crystal, symmetry, case, functional, result, experiment
C₇H₄CdN₄O₃, P2₁/c, -, r²SCAN+rVV10, conduction-band effective mass 8.50 mₑ, -
strontium titanium fluoride SrTiF₆, R3̄m, -0.75% biaxial strain in the (0001) plane, PBEsol, lowest optical-branch frequency at the BZ center (negative for an imaginary mode) -39.76 cm-1; average high-frequency dielectric constant 2.691; directionally averaged long-wavelength refractive index 1.641; birefringence (ne − no) 0.042, -
BaCo2AsP, I4mm, -, r²SCAN, imaginary part of the dielectric constant due to interband transitions at 0.5 eV 22; imaginary part of the dielectric constant due to interband transitions at 0.75 eV 20; imaginary part of the dielectric constant due to interband transitions at 1 eV 15; imaginary part of the dielectric constant due to interband transitions at 1.25 eV 15; imaginary part of the dielectric constant due to interband transitions at 1.5 eV 13; imaginary part of the dielectric constant due to interband transitions at 2 eV 11, -
niobium iron phosphide NbFeP₂, Pnma, -, r²SCAN, average atomic basin volume of niobium from Bader analysis 12.7 Å3; average atomic basin volume of iron from Bader analysis 10.4 Å3; average atomic basin volume of phosphorus from Bader analysis 16.4 Å3, -
Rb₂Mo₃O₉(SeO₃), P6₃, "(101̄0) surface, outermost layer O (out of MoO₄), subsurface a half layer of Se, O, MoO₃ (out of MoO₄) and MoO₂, from the bulk band edges", HSE06, surface electron affinity 4.2 eV, -
potassium lithium chromium oxide KLiCrO₄, I4̄, -, HSE06, volume per atom 18 Å3/atom, KLiCrO4 (Pna21): volume = 15.01 Å³/atom (diffraction)
H₄FeNBr₃, P6₃, -, PBEsol, magnetic moment per atom 0.4 Bohr magnetons per atom, -
intermetallic Cu₂Al₃, P3̄m1, -, r²SCAN, volume per atom 15 Å3/atom, -
intermetallic La₃Ga₃Al₈, Immm, -, r²SCAN, shear modulus of elasticity 46.8 GPa; Young's modulus (Y) 115 GPa; Poisson ratio (ν) 0.22; density 4.75 g/cm³; bulk modulus (K) 69.4 GPa; universal anisotropy index A^U 0.30, -
B20 RuGe, P2₁3, +2.25% biaxial strain in the (111) plane, PBEsol, volume per atom 15 Å3/atom, -
intermetallic Y₂Pd₃Pt₃, Pmmm, -, r²SCAN, CIELAB lightness L* 79; CIELAB red-green coordinate a* -3; colour coordinate b* -4; colour coordinate C* (CIELAB) 5, -
Ir2Sn2SeS, P-1, 4 + 4 superlattice, M08-HX, calculated VBM–CBM gap 3.2 eV, -
scandium indium tin fluoride ScInSnF₆, P3m1, -, HSE06, calculated VBM–CBM gap 4.1 eV, -
lanthanum copper cobalt oxide LaCu₃Co₄O₁₂, Im3̄, -, r²SCAN+U, density 6.87 g/cm³, -
Ba3Pd2Sb4, C2/m, -, r²SCAN+rVV10, 400–700 nm absorption cross section per volume of a sphere in water in the small-particle limit 15 μm²/μm³; 700–1350 nm absorption cross section per volume of a sphere in water in the small-particle limit 4.2 μm²/μm³, -
C₉H₅ClN₂OS, P1̄, -, HSE06, calculated min. direct gap 4.27 eV; calculated band gap with SOC 4.27 eV, -